crystal & symmetry & system & functional & result & measured \\
\hline
Cu4CoBr6F & Cm & - & HSE06 & size of the largest magnetic moment inside any cobalt atomic sphere 2.65 Bohr magnetons; size of the largest magnetic moment inside any copper atomic sphere 0.34 Bohr magnetons & - \\
Ti$_{5}$BSb$_{3}$ & #193 & - & r2SCAN & absorptive part ε$_{2}$ of the interband dielectric function averaged from 800 to 2500 nm 39 & - \\
FeWGe & #216 & temperature: 300 & r2SCAN & κ$_{L}$ along c at room temperature (r2SCAN-BTE) 33.81 W m-1 K-1 & - \\
antiperovskite Mg$_{3}$NSb & - & external pressure of 6 GPa & r2SCAN & calculated band-gap energy 1.27 eV & Mg3NSb (Pm-3m): smallest direct gap = 1.3 eV (film, 295 K, optical absorption onset) \\